Computed values

Experimentally, unstrained SrMnSb2 (orthorhombic Pnma) has an ordered moment of 4 μB (single crystal, for Mn, 80 K, single-crystal neutron diffraction). Within SCAN+rVV10, SrMnSb2 [P4/nmm] (+0.75% biaxial strain in the (001) plane) is found to have a largest spin moment on one atom of 4.092 μB, an energy relative to the unstrained cell of 1.118 meV/atom and a mean in-plane stress, positive in tension of 0.748 GPa.

CeCsSeF$_2$ [#63] was studied in r2SCAN+rVV10, where its electrons per atom (filled shells, Cs 5p) equals 5.9, its band centre from the Fermi level (filled shells, Cs 5p) equals -8.68 eV, its electrons per atom (filled shells, Ce 5d) equals 1.2, its band centre from the Fermi level (filled shells, Ce 5d) equals -4.22 eV, its electrons per atom (filled shells, Ce 4f) equals 1.2 and its band centre from the Fermi level (filled shells, Ce 4f) equals -0.48 eV.

Measurements on TiOCl (Pmmn) find a formation enthalpy of -761.5 kJ/mol (FeOCl type, 298 K). Within r²SCAN, TiOCl [#59] is found to have an energy of formation of -2.6 eV per atom.

Within r²SCAN, Y$_2$OS$_2$ [#14] (at 600 K) is found to have a cubic forces at classical thermal displacements percent of harmonic of 21, a four phonon percent of heat carrying phonons scattering of 8 and a tunnelling percent of conductivity of 20.

Within r²SCAN, HfTi4In [Cmmm] is found to have a quadrupole coupling size (In) of 127 MHz and a highest NQR line (In) of 21.2 MHz.

BiNaFr$_2$Br$_6$ [#225] was studied in r2SCAN with spin–orbit coupling, where its valence spin splitting equals 0.00 meV, its valence spin splitting coefficient α equals 0.00 eV Å, its conduction spin splitting equals 0.00 meV and its conduction spin splitting coefficient α equals 0.00 eV Å.

Mo3Mn3B4 [Amm2] was studied in r²SCAN, where its elastic constant (C44) equals 168 GPa, its elastic constant (C55) equals 209 GPa and its elastic constant (C66) equals 236 GPa.

Within r²SCAN, YLiKF$_5$ [#14] is found to have a bulk over shear modulus of 2.00, a longitudinal sound speed of 5.13 km/s, a transverse sound speed of 2.81 km/s, a mean sound speed of 3.13 km/s, a Debye temperature of 392 K and a minimum lattice thermal conductivity of 1.1 W/(m K).

Within r²SCAN, AlGa$_2$BiS$_6$ [#15] is found to have a calculated least direct gap of 1.88 eV and a calculated band gap with spin-orbit coupling of 1.43 eV.

Within r²SCAN, Ga5P3Te2S [Pmm2] (remark: signs depend on the cell's orientation) is found to have a piezoelectric strain coefficient (d15) of 4.4 pC/N, a piezoelectric strain coefficient (d24) of 5.0 pC/N, a piezoelectric strain coefficient (d31) of 1.4 pC/N, a piezoelectric strain coefficient (d32) of -0.1 pC/N and a piezoelectric strain coefficient (d33) of 0.5 pC/N.

PdNi$_3$TiHf$_2$As$_4$ [#6] was studied in r²SCAN, where its states at the Fermi level equals 0.13 per eV per atom.

Al5Ga3P4As4 [Cm] was studied in PBEsol, where its mean electron mass equals 0.22 electron masses.

Within r²SCAN, Ca2Ru2BP2 [C2/m] is found to have a field gradient Vzz (P) of 3.76 ×10²¹ V/m² and a field gradient's asymmetry (P) of 0.09.

Within r2SCAN+rVV10, AgLaCa$_2$Te$_4$ [#10] is found to have a bulk modulus of 46 GPa.

Within r²SCAN, In$_2$TlS$_4$ [#227] is found to have a volume of 25 Å³ per atom.

Within r²SCAN, Ir$_4$NiCo [#36] is found to have a net moment of 0.0 μB per atom.

AlPdSrBa [#160] was studied in r2SCAN+rVV10, where its field gradient Vzz (Ba) equals -7.04 ×10²¹ V/m², its field gradient's asymmetry (Ba) equals 0.00, its quadrupole coupling size (Ba) equals 40.1 MHz, its highest NQR line (Ba) equals 20.1 MHz, its field gradient Vzz (Sr) equals -0.73 ×10²¹ V/m² and its field gradient's asymmetry (Sr) equals 0.00.

Within r²SCAN, the (010) surface of Ca2Mg(CO3)3 [Cc] is found to have a surface ionization energy of 6.5 eV.

Within HSE06 with spin–orbit coupling, electron transport in C$_{12}$H$_{24}$MgO$_2$ [#2] is found to have a Seebeck coefficient at 300 K (doping 1e+18 per cm³) of -659 μV/K, a Seebeck coefficient at 300 K (doping 1e+19 per cm³) of -461 μV/K, a Seebeck coefficient at 300 K (doping 1e+20 per cm³) of -266 μV/K and a Seebeck coefficient at 300 K (doping 1e+21 per cm³) of -93 μV/K.

Within r²SCAN, CrBaNaH$_6$ [#216] is found to have a mean field temperature of 2.4 K, a Curie Weiss temperature of -7.2 K, a magnon bandwidth of 0.83 meV and a fastest magnon speed of 0.49 km/s.

Within HSE06, PdWHf$_2$ [#123] (+4.5% uniaxial strain along [110], other dimensions held) is found to have a lowest optical phonon at the zone centre (negative if imaginary) of 73.52 cm⁻¹.

N on O's site in α-V2O5 [Pmmn] (site 4e at 0.25 0.1 0.49) was studied in r2SCAN+rVV10 with HSE06 band edges, where its emission width at 300 K (hole capture at charge -1) equals 0.63 eV.

Ga$_5$Co$_6$Fe [#65] was studied in r²SCAN, where its bulk modulus equals 181 GPa.

C$_9$H$_6$O$_2$ [#2] was studied in HSE06, where its calculated band gap equals 3.6 eV.

PtPd$_8$Nb$_2$ [#12] was studied in r²SCAN, where its volume equals 15 Å³ per atom.

NiCu5Ge2 [Pbam] was studied in r²SCAN, where its electrons per atom (filled shells, Ge 4p) equals 3.3 and its band centre from the Fermi level (filled shells, Ge 4p) equals -4.42 eV.

Within r2SCAN+rVV10, HfU$_2$K$_2$S$_6$ [#12] is found to have an electrons per atom (filled shells, K 3p) of 6.0, a band centre from the Fermi level (filled shells, K 3p) of -15.11 eV, an electrons per atom (filled shells, U 6d) of 2.1, an electrons per atom (filled shells, U 5f) of 3.1, a band centre from the Fermi level (filled shells, U 5f) of -0.69 eV and an electrons per atom (filled shells, Hf 5d) of 2.6.

Measurements on C14H14B2N2O12Pt (P-1) at ambient pressure find a volume of 9.90 Å³/atom (173 K, diffraction). Within rVV10, C$_{14}$H$_{14}$B$_2$N$_2$O$_{12}$Pt [#2] (at 1.5 GPa) is found to have a volume of 9 Å³ per atom.

Within r2SCAN+U, Ti$_2$SnP$_3$O$_{12}$ [#167] (remark: has imaginary modes; without LO-TO splitting) is found to have a top optical phonon of 1059 cm⁻¹.

Within r²SCAN, Pt8Cu2Sb [C2/m] is found to have a nearest neighbours (Pt–Cu) of 2.60 Å and a nearest neighbours (Pt–Sb) of 2.73 Å.

A neutral Cu monovacancy in Heusler GaCu$_2$Sc [#225] (Cu-rich) was studied in r²SCAN, where its defect formation energy equals 0.2 eV.

Within r2SCAN with spin–orbit coupling, ordered Cs$_{0.5}$K$_{0.5}$BH$_4$ [#166] is found to have a valence spin splitting of 0.00 meV, a valence spin splitting coefficient α of 0.00 eV Å, a conduction spin splitting of 0.00 meV and a conduction spin splitting coefficient α of 0.00 eV Å.